{"formula": "Ta-Mo compound Ta₅Mo", "sg": "C2/m", "xc": "PET-OMat-S (machine-learned potential)", "wavenumber of the lowest-lying optical phonon at the Brillouin zone centre (negative if imaginary) [cm⁻¹]": 99.47}
{"formula": "Ni₇PdSi₈ (nickel palladium silicide)", "sg": "P1̄", "case": "(2 0 1̄)-oriented surface, spin-unpolarized", "xc": "r2SCAN meta-GGA", "E_vac − E_F [eV]": 4.71}
{"formula": "CsLiBeH₄ (cesium lithium beryllium hydride)", "sg": "P2₁/m", "xc": "r2SCAN with spin–orbit coupling", "spin-orbit-induced spin splitting in the valence band [meV]": 0.00, "valence-band linear Rashba/Dresselhaus spin-splitting coefficient [eV Å]": 0.00, "conduction-band spin splitting Δ_c [meV]": 0.00, "conduction-band spin-splitting coefficient α [eV Å]": 0.00}
{"formula": "Pd4Cu3", "sg": "R-3m", "xc": "r2SCAN meta-GGA", "CIELAB lightness": 83, "color coordinate a*": 1, "CIE 1976 b* coordinate": 5, "C*_ab": 5}
{"formula": "LiBa₄Nb₃O₁₂ (lithium barium niobium oxide)", "sg": "Im3̄m", "xc": "DD-r2SCANH", "computed E_g [eV]": 4.58}
{"formula": "MgIrAs", "sg": "Pnma", "xc": "r2SCAN meta-GGA", "interband part of Im ε(ω) at a photon energy of 3 eV": 12, "interband part of Im ε(ω) at a photon energy of 5 eV": 9.2}
{"formula": "ScₓSr₁₋ₓGe (x = 0.233)", "sg": "Cmcm", "case": "configurationally random alloy", "xc": "r2SCAN meta-GGA", "volume [Å³/atom]": 26.6}
{"formula": "AgCr₂S₄ (silver chromium sulfide)", "sg": "C2/m", "xc": "r2SCAN meta-GGA", "mean Ag Bader volume [Å3]": 17.6, "mean Cr Bader volume [Å3]": 9.4, "mean S Bader volume [Å3]": 23.1}
{"formula": "PrRh2Ge2", "sg": "I4/mmm", "case": "(104) surface", "xc": "r2SCAN meta-GGA", "specific surface energy [J/m2]": 1.33}
{"formula": "Ge₃Se₂S", "sg": "P1̄", "xc": "rVV10", "remark": "doubtful: it relaxed to a cell whose proportions differ from the given one's by over 8%", "computed E_g [eV]": 0.06}
{"formula": "TeO₂", "sg": "C2", "case": "under biaxial strain of +3% in the (100) plane", "xc": "HSE06 hybrid DFT", "computed direct band gap [eV]": 4.298, "experiment": "unstrained TeO2 (alpha-TeO2 (paratellurite), P41212): smallest direct gap 3.79 eV (powder, diffuse reflectance spectroscopy)"}
{"formula": "LaTiO₂N", "sg": "I2₁2₁2₁", "xc": "r2SCAN meta-GGA", "refractive index for light polarized along the a axis": 2.704, "n_b": 3.028, "n_c": 2.579}
{"formula": "Cu₂InAlSe₄ (copper indium aluminum selenide)", "sg": "I4̄", "xc": "HSE06 hybrid DFT", "volume [Å³/atom]": 23.4}
{"formula": "Cu₂MgSiTe₃S", "sg": "Cm", "case": "conduction electrons", "xc": "HSE06 with spin–orbit coupling", "Seebeck coefficient at 300 K and a carrier concentration of 1e+18 cm⁻³ [μV/K]": -402, "Seebeck coefficient at 300 K and a carrier concentration of 1e+19 cm⁻³ [μV/K]": -214, "Seebeck coefficient at 300 K and a carrier concentration of 1e+20 cm⁻³ [μV/K]": -75, "Seebeck coefficient at 300 K and a carrier concentration of 1e+21 cm⁻³ [μV/K]": -43}
{"formula": "CoAl₆Ge₂ (cobalt aluminum germanide)", "sg": "P6̄2m", "case": "(101̄0)-oriented surface, 5.7 Å thick layer", "xc": "HISS", "E_vac − E_F [eV]": 4.40}
{"formula": "BN", "sg": "F4̄3m", "case": "boron vacancy defect (v_B), under the most favorable growth conditions for the defect", "xc": "r2SCAN with HSE06 band edges", "remark": "further charges may be stable", "defect formation energy at the valence band maximum (q = -2) [eV]": 11.57, "defect formation energy at the valence band maximum (q = -3) [eV]": 15.81}